First-principles data

| Formula | Symmetry | System | Functional | Result | lab value |
|---|---|---|---|---|---|
| GaInBAs3 | #44 | - | DFT (PBEsol) | lowest optical phonon at the zone centre (negative if imaginary) 48.60 cm⁻¹ | - |
| otavite (cadmium carbonate) | - | uniaxially strained by +0.75% along [0001] | DFT (PBEsol) | lowest optical phonon at the zone centre (negative if imaginary) 88.05 cm⁻¹; mean lattice thermal conductivity at 300 K 3.891 W/(m K); lattice thermal conductivity along the c axis at 300 K 3.701 W/(m K); mean lattice thermal conductivity at 300 K with a single isotope of each element 3.929 W/(m K) | - |
| ordered Mg0.5Hg0.5O | #156 | - | MACE-MPA-0 (machine-learned potential) | lowest optical phonon at the zone centre (negative if imaginary) 40.99 cm⁻¹ | - |
| Ta2CuAl5 | P4/mmm | - | PET-OMAD-S (machine-learned potential) | lowest optical phonon at the zone centre (negative if imaginary) 70.81 cm⁻¹ | - |
| hcp Hf | P63/mmc | +6.75% shear strain between [1-100] and [11-20] | PET-OMat-S (machine-learned potential) | lowest optical phonon at the zone centre (negative if imaginary) 70.50 cm⁻¹ | - |
| HfSiC2 | #115 | - | DFT (PBE) | lowest optical phonon at the zone centre (negative if imaginary) 213.9 cm⁻¹ | - |
| AlB2-type yttrium diboride | - | uniaxially strained by +1% along [11-20] | DFT (PBEsol) | lowest optical phonon at the zone centre (negative if imaginary) 354.4 cm⁻¹; electron-phonon coupling constant λ 0.381; electrons' mean free path at 300 K 9.945 nm | - |
| WMoAgAl5 | P4/mmm | - | DFT (PBEsol) | lowest optical phonon at the zone centre (negative if imaginary) 62.53 cm⁻¹ | - |
| rock-salt ScN | Fm-3m | +2.25% biaxial strain in the (001) plane, other dimensions held | DFT (PBEsol) | lowest optical phonon at the zone centre (negative if imaginary) 230.8 cm⁻¹ | - |
| Al2YScN4 | #160 | - | DFT (PBEsol) | lowest optical phonon at the zone centre (negative if imaginary) 130.9 cm⁻¹ | - |
| ZnSnSe2 | #115 | - | DFT (LDA) | lowest optical phonon at the zone centre (negative if imaginary) 29.09 cm⁻¹ | - |
| Be2C | Fm-3m | at 5 GPa | DFT (PBEsol) | lowest optical phonon at the zone centre (negative if imaginary) 685.6 cm⁻¹; mean lattice thermal conductivity at 300 K 128.1 W/(m K); mean lattice thermal conductivity at 300 K with a single isotope of each element 130.1 W/(m K) | Be2C (cubic, Fm-3m) at ambient pressure: thermal conductivity 21 W/(m K) (293 K) |
| B2 AuZn | Pm-3m | +0.5% uniaxial strain along [111] | MACE-MPA-0 (machine-learned potential) | lowest optical phonon at the zone centre (negative if imaginary) 120.5 cm⁻¹ | - |
| rock salt yttrium monosulfide | #225 | uniaxially strained by +1% along [110] | PET-OMat-S (machine-learned potential) | lowest optical phonon at the zone centre (negative if imaginary) 280.2 cm⁻¹ | - |
| strontium nitride iodide | #166 | - | DFT (PBEsol) | lowest optical phonon at the zone centre (negative if imaginary) 65.93 cm⁻¹; mean lattice thermal conductivity at 300 K 2.803 W/(m K); lattice thermal conductivity across the c axis at 300 K 3.158 W/(m K); lattice thermal conductivity along the c axis at 300 K 2.095 W/(m K); mean lattice thermal conductivity at 300 K with a single isotope of each element 2.806 W/(m K) | - |
| Zn2HgTe3 | #119 | - | PET-OMat-S (machine-learned potential) | lowest optical phonon at the zone centre (negative if imaginary) 30.22 cm⁻¹; mean lattice thermal conductivity at 300 K 1.924 W/(m K); lattice thermal conductivity across the c axis at 300 K 2.238 W/(m K); mean lattice thermal conductivity at 300 K with a single isotope of each element 1.948 W/(m K) | - |
| ScGa2AlN4 | Cmmm | - | MACE-MPA-0 (machine-learned potential) | lowest optical phonon at the zone centre (negative if imaginary) 93.46 cm⁻¹ | - |
| hexagonal sodium phosphide | - | (0001) plane strained biaxially by +2% | DFT (PBEsol) | lowest optical phonon at the zone centre (negative if imaginary) 87.99 cm⁻¹ | - |
| ZrWN | P3m1 | - | PET-OMat-S (machine-learned potential) | lowest optical phonon at the zone centre (negative if imaginary) 100.6 cm⁻¹ | - |
| ordered Zr0.8Ti0.2N | #12 | - | PET-OMat-S (machine-learned potential) | lowest optical phonon at the zone centre (negative if imaginary) 130.1 cm⁻¹ | - |
| W2Ta | #139 | keeping the TaNi2 lattice | DFT (PBEsol) | lowest optical phonon at the zone centre (negative if imaginary) 234.3 cm⁻¹ | - |
| fluorite-type scandium dihydride | - | - | DFT (PBE) | lowest optical phonon at the zone centre (negative if imaginary) 983.2 cm⁻¹ | - |
| Al3AsSb2 | #156 | (11-20) plane strained biaxially by +1.5% | DFT (LDA) | lowest optical phonon at the zone centre (negative if imaginary) 49.39 cm⁻¹ | - |
| rock-salt NaBr | Fm-3m | +1% uniaxial strain along [001] | DFT (PBEsol) | lowest optical phonon at the zone centre (negative if imaginary) 126.3 cm⁻¹ | - |
| B2 LaMg | - | uniaxially strained by +2% along [001] | DFT (LDA) | lowest optical phonon at the zone centre (negative if imaginary) 206.5 cm⁻¹ | - |
| ordered SnS0.5Te0.5 | #123 | under an applied pressure of 2 GPa | RPBE | lowest optical phonon at the zone centre (negative if imaginary) -113.6 cm⁻¹ | - |
| w-boron nitride | - | (10-10) plane strained biaxially by -1% | PET-OMat-S (machine-learned potential) | lowest optical phonon at the zone centre (negative if imaginary) 454.2 cm⁻¹; mean lattice thermal conductivity at 300 K 700.7 W/(m K); lattice thermal conductivity across the c axis at 300 K 725.5 W/(m K); lattice thermal conductivity along the c axis at 300 K 651.3 W/(m K); mean lattice thermal conductivity at 300 K with a single isotope of each element 1283 W/(m K) | unstrained BN (P63/mmc): thermal conductivity 4.8 W/(m K) (along c, 295 K, time-domain thermoreflectance); unstrained BN (adamantine): thermal conductivity 760 W/(m K) (single crystal, 298 K); unstrained BN (phase not stated): thermal conductivity 390 W/(m K) (in the basal plane, 300 K, pyrolytic, parallel to layers, 95.6% dense) |
| Ga6P5As | #156 | [0001]–[1-100] shear strain: +4.5% | DFT (PBEsol) | lowest optical phonon at the zone centre (negative if imaginary) 44.09 cm⁻¹ | - |
| antifluorite Na2S | Fm-3m | - | DFT (PBEsol) | lowest optical phonon at the zone centre (negative if imaginary) 189.7 cm⁻¹; mean lattice thermal conductivity at 300 K 5.797 W/(m K); mean lattice thermal conductivity at 300 K with a single isotope of each element 5.813 W/(m K) | - |
| NbTiC | #160 | - | DFT (PBEsol) | lowest optical phonon at the zone centre (negative if imaginary) 220.5 cm⁻¹ | - |
| C1b AgMgAs | - | - | DFT (PBEsol) | lowest optical phonon at the zone centre (negative if imaginary) 138.2 cm⁻¹ | - |
| fluorite-type lanthanum dihydride | - | (001) plane strained biaxially by -0.5% | PET-MAD-S 1.6 (machine-learned potential) | lowest optical phonon at the zone centre (negative if imaginary) 807.7 cm⁻¹ | - |